Task: estimate the an independent-particle absorption spectrum (r2SCAN+rVV10, shifted to HSE06's gap) result for SnOF2 [C2/c, #15].
Answer: Δn(589 nm) 0.134, real part of the complex refractive index at 589 nm 1.69 and theoretical blueshift of the optical absorption onset from the electronic band gap 0.39 eV

Q: What does DFT (r2SCAN) give for zinc-blende GaAs [F-43m] (at 3 GPa)?
A: The volume is 21.9 Å3/atom.
In experiments on GaAs (F-43m) at ambient pressure, the volume is 22.59 Å³/atom (diffraction).

Task: estimate the DFT (r2SCAN) result for Ca4MgRh6Sb6 [Im-3m, #229].
Answer: mass density 7.20 g cm⁻³, formation energy ΔEcp relative to the most competing phases 20 meV/atom, cohesive energy Ec 4.24 eV atom⁻¹ and density of states at the Fermi energy 0.37 per eV per atom

Task: estimate the DFT (r2SCAN) result for L10 AuCu (biaxial ε∥ = +1%, (001) plane).
Answer: density of electronic states g(E) within roughly 0.2 eV on either side of the Fermi level 0.289 states/eV per atom, average electron speed at the Fermi level 11.99 10⁵ m/s, intraband plasma frequency ωp (isotropic average) 8.916 eV, intraband plasma energy for polarisation parallel to the basal plane 9.062 eV, intraband plasma energy for polarisation parallel to the c axis 8.616 eV and mean ρ0 × λ over crystal directions 7.812 10⁻¹⁶ Ω m²

Task: estimate the r2SCAN+rVV10 result for the (110) surface plane of A15 Ta3Sb.
Answer: surface energy σ 2.39 J/m2

Task: estimate the r2SCAN+D4 result for LuOAt [C2/m].
Answer: volume 25.9 Å3/atom

Task: estimate the r2SCAN+U fit to orders, Monte Carlo result for MnPd2F6 [P-31m, #162] (transition: Curie).
Answer: Curie temperature from exchange parameters fitted to energies of magnetic configurations 382 K

Q: What does DFT (r2SCAN) give for Li2Tl [Cmcm, #63]?
A: The maximum zone-center phonon frequency without the nonanalytic correction is 347 1/cm, the wavenumber of the softest optical phonon is 34 1/cm and the phonon ω_rms is 227 1/cm.

Q: What does PBE+D3 give for BaCdO2 [P4/mmm, #123] (remark: doubtful: the cell and its end members may not have kept one structure)?
A: The mixing energy relative to CdO and BaO in the Fm-3m structure is 206.6 meV/atom.

Q: What does HSE06@PBE give for cristobalite-like boron orthophosphate (biaxial ε∥ = +1%, (100) plane)?
A: The theoretical Eg is 9.44 eV.

Q: What does r2SCAN+rVV10 give for NaLi3Zn2I8 [P-4]?
A: The orientation-averaged dn/dp is 66.03 10⁻³ per GPa, the largest stress-optical coefficient is 45.9 per TPa, the maximum acousto-optical figure of merit n⁶p²/(ρv³) for longitudinal sound waves is 95.52 10⁻¹⁵ s³/kg and the largest Brillouin scattering figure of merit n⁷p²/ρv is 570.8 10⁻⁹ m² s/kg.

Q: What does DFT (r2SCAN) give for TiCuAl [I4mm, #107]?
A: The ΘD (elastic) is 493.9 K.

Task: estimate the PET-MAD-S 1.6 (machine-learned potential) result for MgTi11Si8 [P4/m, #83] (biaxial ε∥ = +1.6%, (001) plane).
Answer: strain energy Es 6.065 meV/atom and average in-plane normal stress (+ tensile, − compressive) 3.884 GPa

Task: estimate the DD-r2SCANH with spin-orbit coupling result for AuAlS2 [R-3m, #166].
Answer: excess of the smallest direct bandgap over the fundamental bandgap at the DD-r2SCANH level 0.39 eV

Task: estimate the MACE-MPA-0 (machine-learned potential) result for cubic mercury difluoride (uniaxial strain ∥ [111]: -1.6%).
Answer: volume 15.2 Å3/atom
When unstrained HgF2 (Fm-3m) is measured, the volume is 14.17 Å³/atom (diffraction).

Q: What does DFT (r2SCAN) give for PbHgMo2S4 [P-3m1, #164]?
A: The magnetic moment per atom is 0.00 μB/atom.

Q: What does DFT (r2SCAN) give for zinc telluride (+3% equibiaxial strain in (001), other strain components zero)?
A: The theoretical smallest direct gap is 1.475 eV.
As measured, unstrained ZnTe (F-43m) has a band gap of 2.28 eV (298 K).

Q: What does DFT (r2SCAN) give for iridium monophosphide [Pnma, #62]?
A: The mass density is 12.87 g cm⁻³, the formation energy ΔEcp relative to the most competing phases is 202 meV/atom, the cohesive energy Ec is 5.70 eV atom⁻¹ and the density of states at the Fermi energy is 0.33 per eV per atom.

Q: What does r2SCAN+rVV10 give for Rb2Tl2Al3F13 [P2_1/m, #11]?
A: The mass density is 4.85 g cm⁻³ and the cohesive energy Ec is 4.84 eV atom⁻¹.

Q: What does DFT (r2SCAN) give for GdYO3 [P3m1]?
A: The maximum atomic magnetic moment μ_max is 6.83 μB, the magnetization is 0.00 T and the FM stabilisation energy against the most favourable competing order is -3 meV per magnetic atom.

Task: estimate the a learned potential, harmonic, on a structure that the potential relaxed and DFT didn't result for YSn3Br9 [R-3, #148].
Answer: lowest zone-center optical phonon frequency (MLIP, imaginary shown as negative) 15 1/cm, ω_max(Γ) (MLIP, no LO-TO splitting) 204 1/cm, phonon ω_min over cell-doubling q (ML potential, < 0 if imaginary) -14 1/cm, wavenumber of the largest imaginary mode from a machine-learned force field (written as negative, 0 if absent) -14 1/cm and highest phonon wavenumber calculated with a machine-learning force field 236 1/cm

Q: What does PBE, from the optical spectrum give for Ta3Be2 [P4/mbm, #127] (wavelength: 633, thickness: 10)?
A: The intraband plasma energy ħω_p is 4.55 eV.

Q: What does DFT (PBE) give for BaZnSbF [P4/nmm, #129]?
A: The mass density is 5.77 g cm⁻³, the formation energy ΔEcp relative to the most competing phases is -7 meV/atom, the cohesive energy Ec is 3.52 eV atom⁻¹ and the density of states at the Fermi energy is 0.098 per eV per atom.

Q: What does DFT (PBEsol) give for FeCoB [Ima2, #46] (+1.5% equibiaxial strain in (001), other strain components zero)?
A: The magnetic moment per atom is 1.00 μB/atom.